We ran PET-OMAD-S (machine-learned potential) on NaAlSi (space group P4/nmm, tetragonal) (at 6 GPa) and found that its min. optical phonon freq. at Γ (imag. as negative) is 142.7 cm⁻¹, its mean coefficient of linear thermal expansion at T = 300 K is 13.27 10⁻⁶/K, its linear thermal expansivity normal to the c-axis at 300 K is 12.31 10⁻⁶/K, its α$_c$ at 300 K is 15.19 10⁻⁶/K, its Grüneisen parameter at 300 K is 1.288 and its heat capacity at constant pressure (300 K) is 67.11 J/(mol K).
When CsNaS (space group P4/nmm, tetragonal) (element: Na) is calculated with PBEsol, harmonic, at constant volume, the harmonic C$_v$(298 K) from PBEsol is 72.0 J/(mol K).
We ran r2SCAN, harmonic on NbO$_2$F (space group P3m1, trigonal) and found that its ratio of upper to lower edge energy of the lowest-energy phonon gap with the r2SCAN meta-GGA (taken as 1 if gapless) is 1, its E$_{ZPE}$ (r2SCAN) is 63.6 meV/atom, its vibrational contribution to the entropy at 298 K using the r²SCAN functional is 85.2 J/(mol K) and its r2SCAN harmonic phonon heat capacity at 298 K is 78.0 J/(mol K).
We ran PET-MAD, harmonic, on a structure that the potential relaxed and DFT didn't on NaLa$_2$PS$_2$ (space group P6$_3$/mmc, hexagonal) (element: Na) and found that its MLIP ratio of the top to the bottom of the first phonon gap (1 if gapless) is 1, its vibrational zero-point energy calculated with a machine learning force field is 28.7 meV/atom, its harmonic lattice entropy at 298 K from ML force field phonons is 210.6 J/(mol K), its Na-projected average phonon frequency ⟨ω⟩ (ML potential) is 122 cm⁻¹ and its average Na force constant (MLIP) is 21 N/m.
When tetragonal ZrOS (space group P4/nmm) (temperature: 300) is calculated with self-consistent phonons (a learned potential corrected by PBEsol, on DFT's structure as the potential relaxed it when warm), the SCPH phonon entropy at 300 K using a machine-learned potential corrected to PBEsol is 59.1 J/(mol K) and the dynamical stabilization temperature (SCPH, PBEsol-corrected potential) is 0.0 K.
When antifluorite Rb$_2$Se (space group Fm$\bar{3}$m, cubic) is calculated with DFT (PBEsol), the min. optical phonon freq. at Γ (imag. as negative) is 77.87 cm⁻¹, the mean coefficient of linear thermal expansion at T = 300 K is 28.29 10⁻⁶/K, the Grüneisen parameter at 300 K is 1.348, the heat capacity at constant pressure (300 K) is 76.47 J/(mol K) and the S(298.15 K) is 155.91 J/(mol K). Experimentally, it has a heat capacity of 74.7 J/(mol K) (298.15 K).
When CuNiAl$_2$ (space group Fm$\bar{3}$m, cubic) is calculated with PET-OMAD-S (machine-learned potential), the min. optical phonon freq. at Γ (imag. as negative) is 129.4 cm⁻¹, the mean coefficient of linear thermal expansion at T = 300 K is 16.99 10⁻⁶/K, the Grüneisen parameter at 300 K is 2.326, the heat capacity at constant pressure (300 K) is 93.84 J/(mol K) and the S(298.15 K) is 116.28 J/(mol K).
When Li2CaF4 (space group I4/mmm) is calculated with r2SCAN, harmonic, at constant volume, the r2SCAN harmonic phonon heat capacity at 298 K is 144.2 J/(mol K).
We ran r2SCAN+rVV10, harmonic on CuCd$_2$GaTe$_4$ (space group I$\bar{4}$2m, tetragonal) and found that its vibrational contribution to the entropy at 298 K using the r²SCAN functional is 351.2 J/(mol K), its lowest phonon frequency at cell-doubling wave vectors from r2SCAN (negative values denote imaginary modes) is 31 cm⁻¹, its largest vibrational wavenumber at the Brillouin-zone centre (r2SCAN, LO shift omitted) is 195 cm⁻¹, its centre of gravity of the r²SCAN vibrational density of states is 115 cm⁻¹, its E$_{ZPE}$ (r2SCAN) is 21.5 meV/atom and its ratio of upper to lower edge energy of the lowest-energy phonon gap with the r2SCAN meta-GGA (taken as 1 if gapless) is 1.05.
When In$_2$S$_3$ (space group Cm, monoclinic) (element: In) is calculated with PET-MAD, harmonic, at constant volume, on a structure that the potential relaxed and DFT didn't, the MLIP harmonic C$_V$(298 K) is 114.0 J/(mol K). Measurements on In2S3 (I41/amd) find a heat capacity of 118 J/(mol K) (298.15 K).
When hexagonal close-packed Os (at 3 GPa) is calculated with PET-OMAD-S (machine-learned potential), the min. optical phonon freq. at Γ (imag. as negative) is 168.9 cm⁻¹, the mean coefficient of linear thermal expansion at T = 300 K is 3.964 10⁻⁶/K, the linear thermal expansivity normal to the c-axis at 300 K is 2.756 10⁻⁶/K, the α$_c$ at 300 K is 6.380 10⁻⁶/K, the Grüneisen parameter at 300 K is 1.628 and the heat capacity at constant pressure (300 K) is 23.64 J/(mol K). Experiment gives Os (P63/mmc) at ambient pressure a linear thermal expansion coefficient of 5 10⁻⁶/K (273 to 373 K), a Grüneisen parameter of 2.1 (295 K, Grüneisen's first rule) and a heat capacity of 24.7 J/(mol K) (298.15 K, evaluated compilation). Experiment gives Os (hcp, P63/mmc) at ambient pressure a linear thermal expansion coefficient of 4.9 10⁻⁶/K (in the basal plane). Experiment gives Os (hexagonal, P63/mmc) at ambient pressure a linear thermal expansion coefficient of 5.8 10⁻⁶/K (along c, 298 K).
When cubic TaC is calculated with DFT (PBEsol), the mean coefficient of linear thermal expansion at T = 300 K is 5.154 10⁻⁶/K, the Grüneisen parameter at 300 K is 1.919, the heat capacity at constant pressure (300 K) is 37.18 J/(mol K) and the S(298.15 K) is 40.62 J/(mol K). When it is measured, the linear thermal expansion coefficient is 6.3 10⁻⁶/K (B1 (NaCl), MC_x), the heat capacity is 36.8 J/(mol K) (298.15 K) and the standard entropy is 10.1 cal/(mol K) (298 K).